Q: What does PBEsol give for HgTi8 (I4/mmm)?
A: The lowest optical phonon at the zone centre (negative if imaginary) is 100.8 cm⁻¹.

Task: estimate the PET-MAD-S 1.6 (machine-learned potential) result for ordered Mg0.25Cd0.25Zn0.5 (I4/mmm).
Answer: lowest optical phonon at the zone centre (negative if imaginary) 92.17 cm⁻¹

Experiment gives IrZrSb (F-43m) a thermal conductivity of 9.5 W/(m K) (polycrystal, 97% dense, 300 K, laser flash).
Task: estimate the PBEsol result for half-Heusler IrZrSb.
Answer: lowest optical phonon at the zone centre (negative if imaginary) 172.7 cm⁻¹, mean electronic relative permittivity 16.05, mean lattice thermal conductivity at 300 K 19.82 W/(m K), mean lattice thermal conductivity at 300 K with a single isotope of each element 20.46 W/(m K), long-wavelength refractive index (mean over directions) 4.007 and birefringence (extraordinary less ordinary index) 0.000

Q: What does rVV10 give for VTaCSe2 (P3m1) (+0.75% biaxial strain in the (11-20) plane)?
A: The lowest optical phonon at the zone centre (negative if imaginary) is 98.33 cm⁻¹.